[r2SCAN with HSE06 band edges] inverse spinel Ga2MgO4 (Imma, #74), O(i), in the growth that favours it most (remark: further charges may be stable): formation energy in the +1 charge state with the Fermi level at the valence band maximum = 2.47 eV, formation energy in the 0 charge state with the Fermi level at the valence band maximum = 3.73 eV, formation energy in the -1 charge state with the Fermi level at the valence band maximum = 7.63 eV, formation energy in the -2 charge state with the Fermi level at the valence band maximum = 11.15 eV
[DFT-r2SCAN] gold gallium sulfide AuGaS2 (Cc, #9), at 300 K: κ_L ∥ a (within one 100 nm grain) = 2.1 W/m-K, b-axis κ_ph within one 100 nm crystallite = 1.0 W/m-K, lattice thermal conductivity along the c axis within a single 100 nm grain = 1.5 W/m-K
[r2SCAN+rVV10] CaLa2Sb2 (P4/mbm): compression modulus = 54 GPa
[r2SCAN+rVV10] Sr6Br5Cl7 (Amm2, #38): average electron effective mass = 0.43 m₀
[MS0] copper sulfide CuS2 (Pnnm, #58): computed band gap E_g = 0.00 eV; vs experiment: CuS2 (Pa-3): band gap = 0 eV (a metal, no gap)
[r2SCAN+rVV10] Ba2CeMg2Bi4 intermetallic (C2/m, #12): computed electronic band gap E_g with SOC included = 0.00 eV
[DFT-r2SCAN] MoNi15Zn4 intermetallic (P4/mmm, #123): electric field gradient V_zz at Mo = 2.45 ×10²¹ V/m², η of the EFG at Mo = 0.00, magnitude of the Mo quadrupole coupling constant = 1.30 MHz, highest nuclear quadrupole resonance frequency of molybdenum = 0.390 MHz
[DFT-PBEsol] Al5Sb3Se3 (Pmm2): average electron effective mass = 0.20 m₀
[r2SCAN + SOC] half-Heusler TiPtGe (F-43m) (remark: The undoped crystal's own electrons and holes change the coefficient by 10 μV/K or more up to 10¹⁹ per cm³ at 900 K, and the second set's often at heavier doping and lower temperature too. Those values hang on the gap, and on giving electrons and holes the same relaxation time): thermoelectric power of the undoped crystal at 600 K with density-of-states scattering = -368 μV/K, thermoelectric power of the undoped crystal at 900 K with density-of-states scattering = -118 μV/K
[DFT-HSE06] calcium copper oxide CaCu6O8 (Fm-3m, #225), H(i) (q = 0), 30-atom cell: DOS near E_F (about ±0.4 eV) = 0.318 states/eV per atom
[HSE06 + SOC] MoMgTeO6 (P21212, #18), electron carriers: peak relaxation-time-normalized power factor at 300 K = 14 ×10¹⁰ W/(m K² s), peak relaxation-time-normalized power factor at 600 K = 35 ×10¹⁰ W/(m K² s), peak relaxation-time-normalized power factor at 900 K = 47 ×10¹⁰ W/(m K² s)
[DFT-r2SCAN] Zr5Rh4Zn intermetallic (P4/mmm, #123): mean atoms-in-molecules (AIM) basin volume for Zr = 14.1 Å³, mean atoms-in-molecules (AIM) basin volume for Rh = 22.0 Å³, mean atoms-in-molecules (AIM) basin volume for Zn = 19.2 Å³